Simulation summary

Formula & Symmetry & Case & Theory & Coefficient of the T-linear term in the electronic heat capacity [mJ/(mol K²)] & experiment \\
\hline
SmCoGe & - & (100) film, about 11 Å thick & PBEsol+DMFT & 4.188 & - \\
LaNiGe$_2$ & R$\bar{3}$m, rhombohedral & - & PBEsol+DMFT & 3.656 & - \\
Pt$_2$PdSe$_6$ & P$\bar{3}$1m, trigonal & - & PBEsol+DMFT & 5.004 & - \\
FeCo$_4$Al$_5$ & P4/mmm, tetragonal & (110) face, d$_{slab}$ = 6.0 Å & PBEsol+DMFT & 99.30 & - \\
NiCo$_4$Ge$_2$ & R$\bar{3}$m, rhombohedral & +1.5% (0001) biaxial strain & PBEsol+DMFT & 37.289 & - \\
NiAu$_2$ & I4/mmm, tetragonal & - & PBEsol+DMFT & 7.866 & - \\
MnCo$_5$Sb & P4/mmm, tetragonal & - & PBEsol+DMFT & 42.049 & - \\
Ba2HfNbO6 & Fm-3m, #225 & - & PBEsol+DMFT & 10.91 & - \\
zinc blende nickel mononitride (NiN) & - & in the unit cell of MnN & PBEsol+DMFT & 4.980 & - \\
TiPtAl & P6$_3$/mmc, hexagonal & - & PBEsol+DMFT & 5.739 & - \\
CoIrNiAl & Pmmm, orthorhombic & - & PBEsol+DMFT & 22.076 & - \\
Ni3Sn & P63/mmc & -2% uniaxial strain along [0001] & PBEsol+DMFT & 6.916 & Ni3Sn (P63/mmc): Sommerfeld coefficient = 9 mJ/(mol K²) (from the heat capacity, on a polycrystal) \\